Computed values

Within r2SCAN, Ag2Sr3Zn2 (C2/m) is found to have a CIE L* of 85, a CIELAB a* of -1, a b* of 4 and a metric chroma C*_ab of 4. O9Pb3Ti2Zr (Cm) was studied in r2SCAN, where its average QTAIM atomic volume of Pb equals 20.2 Å3, its average QTAIM atomic volume of Zr equals 10.2 Å3, its average QTAIM atomic volume of Ti equals 7.2 Å3 and its average QTAIM atomic volume of O equals 13.0 Å3. Within r2SCAN, CuLaPtY (Amm2) is found to have a CIE L* of 73, a CIELAB a* of 4, a b* of 3 and a metric chroma C*_ab of 5. Sr2MnAsO6 (I4/m) was studied in r²SCAN+U, where its Curie temperature equals 70 K, its magnetic transition temperature from mean-field theory (MFT) equals 89 K, its Curie–Weiss θ equals 89 K, its bandwidth of spin-wave excitations equals 20 meV, its spin-wave stiffness equals 56 meV Å² and its magnetic exchange stiffness (A_ex) equals 0.79 pJ/m. Experimentally, NiSe2 (Pa-3) has a formation enthalpy of -26 kcal/mol (298 K). Within r²SCAN+rVV10, NiSe2 (Pnma) is found to have a ΔH_f of -0.3 eV/atom. Within r2SCAN, CaO6V2 (C2/m) is found to have a vibrational frequency with the highest IR intensity of 789 1/cm, an absolute infrared intensity of the most intense band of 2953 km/mol, a total IR intensity of 11869 km/mol and an ω_LO,max of 984 1/cm. Within r2SCAN, chalcopyrite BeGeN2 (at 300 K) is found to have a lattice contribution to the thermal conductivity of 79 W/(m K), an isotope-pure lattice thermal conductivity (LTC) of 95 W/(m K), a lattice thermal conductivity at a grain size of 100 nm of 25 W/(m K), a lattice heat diffusivity of 30 mm²/s, a heat capacity at constant volume (C_v) of 2.63 MJ/(m³ K) and a heat-capacity-weighted anharmonic phonon linewidth as a percentage of frequency of 0.23. Li_i in Nb2O15P4 (P21) (in the growth that favours it most) was studied in r²SCAN with HSE06 band edges, where its formation energy with the Fermi level at midgap equals 0.01 eV. Within LDA, ordered InSe0.5S0.5 (Cm) is found to have an atomic volume of 23 A^3/atom. Within r²SCAN+rVV10 with HSE06 band edges, SrMg2N2(0001) [P-3m1] on a PbS(100) [Fm-3m] substrate is found to have a VBO (SrMg2N2 − PbS) of -0.07 eV. As measured, CSi (4H, P63mc) at ambient pressure has a band gap of 3.3 eV. 4H-CSi (at 5 GPa) was studied in r2SCAN, where its calculated band-gap energy equals 2.6 eV. Within r²SCAN with HSE06 band edges, Ga on As's site in Ga2Al2As2O9 (Pbam) (remark: further charges may be stable) is found to have an unpaired electron number in the q = 0 state of 0.00, an unpaired electron number in the q = -1 state of 1 and an unpaired electron number in the q = -2 state of 0.00. GaNbO4 (I41md) was studied in PBEsol, where its B_0 equals 212 GPa. In experiments on LaO3Rh (Pnma), the volume is 12.43 Å³/atom (294 K, diffraction). Within r²SCANh, orthorhombic LaO3Rh is found to have an atomic volume of 12 A^3/atom. AgMnSrTe3 (P21/m) was studied in r²SCAN+rVV10, where its occupation n_5p per Te atom equals 4.9 and its mean energy of the filled tellurium 5p states measured from the Fermi level equals -2.55 eV. Within r²SCAN+rVV10 with HSE06 band edges, SrZrN2(10-14) [R-3m] on a LaCuOS(101) [P4/nmm] substrate is found to have a VBO (SrZrN2 − LaCuOS) of 0.169 eV and a CBO (SrZrN2 − LaCuOS) of -1.54 eV. Ti6GeTe2 (P-62m) was studied in r2SCAN, where its B_0 equals 120 GPa. Se_Cd in Cd3SSe2 (Cc) (site 4a at 0.0 0.24 0.51, in the growth that favours it most) was studied in r²SCAN+rVV10 with HSE06 band edges (remark: further charges may be stable), where its formation energy with the Fermi level at midgap equals 1.64 eV. Fm-3m KF(100) on Cmcm Ta3N5(110) was studied in r²SCAN+rVV10, where its interfacial work of separation equals 0.715 J/m2, its d_min (film–substrate) equals 2.08 Å and its interfacial dipole equals -2.65 eV. Within PBE0, N on O's site next to interstitial Ga in β-Ga2O3 (C2/m) (remark: N_O–Ga_i(+4) may not be converged) is found to have a (+2/+4) charge transition level above the VBM of 1.03 eV. Within r2SCAN, GaPtZr (P-62m) is found to have a real permittivity ε′ at 633 nm of 16 and an imaginary part of the dielectric function at 633 nm of 26. Within r²SCAN+rVV10, ordered GaAs0.8P0.2 (I-4) is found to have an atomic volume of 22 A^3/atom. Within r²SCAN+rVV10, La3Ge3Cl2 (C2/m) is found to have a C11 of 106 GPa, a C12 of 46.3 GPa, a C13 of 32.6 GPa, a C22 of 108 GPa, a C23 of 46.7 GPa and a C33 of 107 GPa. AcOPRe (P4/nmm) was studied in r2SCAN, where its free-carrier plasma energy without interband screening equals 3.66 eV, its minimum Drude plasma frequency over polarization directions equals 0.28 eV, its onset of interband transitions equals 0.45 eV, its solar absorptance at zero transmittance equals 60 %, its visible light transmission (VLT) through a 10 nm film equals 40 % and its energy width ΔE of the hyperbolic window equals 0.43 eV. Bi2InLa (P4/mmm) was studied in r²SCAN+rVV10, where its calculated band-gap energy equals 0.0 eV. Within r²SCAN with HSE06 band edges, H_i in antifluorite Mg2Sn (in the growth that favours it most) (remark: further charges may be stable) is found to have a formation energy at the VBM for charge state +1 of 1.69 eV and a formation energy at the VBM for charge state -1 of 1.92 eV. Cu4NaS4 (P-3m1) was studied in r2SCAN, where its copper 3d density of states at the Fermi energy per eV per copper atom equals 0.24 and its sulfur 3p density of states at the Fermi energy per eV per sulfur atom equals 0.28. Within r²SCAN+rVV10 with HSE06 band edges, O_S in BaS2 (C2/c) (remark: further charges may be stable) is found to have an unpaired electron number in the q = +1 state of 1 and an unpaired electron number in the q = 0 state of 0.00. Within r2SCAN, the (010) surface of In2AlSb3 (Imm2) (13.5 Å film) is found to have an E_vac − E_VBM of 4.8 eV. Within r2SCAN, InPdRu2Sc4 (R-3m) is found to have an electric field gradient (EFG) V_zz at ruthenium nuclei of -1.10 ×10²¹ V/m², a Ru quadrupolar asymmetry parameter η_Q of 0.00, a magnitude of the Ru quadrupole coupling constant of 12.3 MHz, a frequency of the uppermost Ru NQR line of 3.68 MHz, an electric field gradient (EFG) V_zz at palladium nuclei of 1.59 ×10²¹ V/m² and a Pd quadrupolar asymmetry parameter η_Q of 0.00. Within r²SCAN+rVV10, Ag2In2SeS3 (C2) (at 300 K) is found to have a lattice contribution to the thermal conductivity of 0.52 W/(m K), an isotope-pure lattice thermal conductivity (LTC) of 0.52 W/(m K), a lattice thermal conductivity at a grain size of 100 nm of 0.47 W/(m K), a lattice heat diffusivity of 0.34 mm²/s, a heat capacity at constant volume (C_v) of 1.55 MJ/(m³ K) and a heat-capacity-weighted anharmonic phonon linewidth as a percentage of frequency of 4.8. Within r2SCAN, As3CaRh4Sr2 (P-4m2) is found to have an imaginary part of the interband dielectric function at 0.5 eV of 41, an imaginary part of the interband dielectric function at 0.75 eV of 38, an imaginary part of the interband dielectric function at 1 eV of 31, an imaginary part of the interband dielectric function at 1.25 eV of 20, an imaginary part of the interband dielectric function at 1.5 eV of 14 and an imaginary part of the interband dielectric function at 2 eV of 15.